At the WC level, AgCuHgSnS4 in I-4, #82 shows a calculated bandgap of 0.00 eV.

At the r2SCAN level, SrV2O6 in P-31m, #162 shows a Pugh ratio (K/G) of 3.40, a speed of longitudinal sound waves of 6.08 km s⁻¹, a v_t of 2.79 km s⁻¹, an average sound velocity of 3.15 km s⁻¹, a Debye temperature (Θ_D) of 402 K and an amorphous limit of the lattice thermal conductivity of 1.2 W/m·K.

At the r2SCAN+U level, FrNp2O6 in P-1, #2 shows a total spin moment (SOC included) of 1.87 μB per formula unit.

At the r2SCAN+rVV10 level, amorphous silicon zirconium oxynitride (Zr/(Si+Zr) = 0.16, N/(N+O) = 0.57) (remark: a learned potential made the glass) shows a density of 3.237 g/cm^3, a Young's modulus E of 153.368 GPa, an average cation coordination of 4.228, a mean bond distance of 1.793 angstrom and a formation energy E_f of -1.881 eV per atom.

At the r2SCAN level, HoCoC in P42/mmc shows an electron occupation of the 5d subshell per holmium atom of 2.1, an electron occupation of the 3d subshell per cobalt atom of 7.6, an occupied Co 3d band center relative to the Fermi level of -2.54 eV, an electron occupation of the 2p subshell per carbon atom of 3.4 and an occupied C 2p band center relative to the Fermi level of -3.40 eV.

At the r2SCAN+rVV10 level, amorphous Hf0.7Nb0.3O2.15 (remark: a learned potential made the glass; this method failed its lab check; its conductivities tend to be low) shows an Allen–Feldman κ at 100 K of 0.383 W/m·K, an Allen–Feldman κ at 150 K of 0.535 W/m·K, an Allen–Feldman κ at 200 K of 0.651 W/m·K, an Allen–Feldman κ at 250 K of 0.738 W/m·K, an Allen–Feldman κ at 400 K of 0.881 W/m·K and an Allen–Feldman κ at 500 K of 0.926 W/m·K.

According to CAM-B3LYP, Rb2AuI in Cmcm, #63 has a bulk modulus B of 10 GPa.

At the r2SCAN+rVV10 level, I-42m Zr3GeO8(001) on Cmc21 Si2N2O(110) shows an interfacial work of separation of 2.69 J m⁻², a minimum distance across the interface d_min of 1.66 angstrom and an interface dipole of -0.54 eV.

According to r2SCAN, LaSc3Au2 in Pmc21, #26 has an energy width ΔE of the hyperbolic window of 0.00 eV and an avg. Im ε_inter for λ from 800 to 2500 nm of 35.

At the HSE06 level, AgCd2GaSe4 in Cm shows a calculated direct band gap of 0.67 eV. Measurements on AgCd2GaSe4 (Pmn21) find a band gap of 1.7 eV (293 K, optical absorption edge).

At the HSE06+BSE level, C6H12N3OP in R3m, #160 shows an E_b (lowest direct exciton) of 1.630 eV, a first bright exciton energy E_X of 4.724 eV and a RI at 589 nm (incl. excitons) of 1.756.

According to r2SCAN with HSE06 band edges, Pb on Si's site in alpha-quartz SiO2 in P3221 has a (+1/0) CTL above the VBM of 1.22 eV, a (+1/0) CTL below the CBM of 6.56 eV, a (0/-1) CTL above the VBM of 4.62 eV, a (0/-1) CTL below the CBM of 3.16 eV, a (-1/-2) CTL above the VBM of 5.20 eV and a (-1/-2) CTL below the CBM of 2.58 eV.

At the HSE06 + spin-orbit coupling level, Ba2Te3 in P-1, #2 shows an undoped thermopower at 900 K with ∇T along the direction of best electrical conduction of -724 μV/K, an undoped Seebeck coefficient along the second-best conducting direction at 900 K of 547 μV/K and an undoped Seebeck coefficient along the third-best conducting direction at 900 K of 302 μV/K.

According to r2SCAN, Sr2(CN2)Cl2 in C2/m, #12 has a density of 3.20 g/cm^3, a ΔE vs. competing phases of -38 meV/atom and a cohesive energy (E_coh) of 5.16 eV per atom.

According to r2SCAN, Ac2PH2I in P-3m1, #164 has an electron effective mass of 0.47 m0.

According to MACE-MPA-0 (machine-learned potential), PdNi6Si4 in P3m1, #156 has a frequency of the lowest Γ-point optical mode (negative values denote imaginary frequencies) of 47.88 cm⁻¹.

At the PET-OMat-S (machine-learned potential) level, Mo5Ni4 in I4/mmm, #139 shows an average volume per atom of 13.5 Å3/atom.

According to r2SCAN, tetragonal Rb2KScF6 has an energy above the hull (EAH) of 0.0 meV/atom, a cohesive energy (E_coh) of 4.73 eV per atom and a density of 3.38 g/cm^3.

At the r2SCAN with HSE06 band edges level, S_Zn in ZnSc2S4 thiospinel (remark: further charges may be stable) shows a PL FWHM (300 K, electron capture, initial charge +1) of 0.43 eV.

At the r2SCAN level, Y2Fe2In in Cmmm, #65 (-0.8% isotropic strain within the (010) plane) shows a DOS near E_F (about ±0.2 eV) of 0.802 states/eV per atom, an E_strain of 1.244 meV/atom and a mean biaxial stress (tension positive) of -1.208 GPa.

At the r2SCAN level, a (0001)-oriented ScCo3B2 surface in P6/mmm, #191 (ScB2-terminated, with 3 Co beneath) shows a WF of 3.58 eV.

According to r2SCAN, a (0 0 1)-oriented YScCu2As4 surface in P4mm, #99 (Sc-terminated, with As beneath and, on the other side, terminated by 2 As, with Y beneath) has a surface energy averaged over both terminations of 1.29 J m⁻² and an average isotropic surface stress (positive = tensile) of 0.2 N/m.

According to r2SCAN, a random solid solution of (TaxV1−x)2C (x = 0.238) in P-3m1, #164 has a mean nearest-neighbour Ta–C distance of 2.14 angstrom and a mean nearest-neighbour V–C distance of 2.04 angstrom.

According to r2SCAN, Sc8CTe4Se3 in R-3m, #166 has an elastic shear modulus of 51.6 GPa, an elastic modulus of 128 GPa, a Poisson ratio of 0.24, a density of 5.32 g/cm^3, a bulk modulus of elasticity of 80.4 GPa and an A_U of 0.25.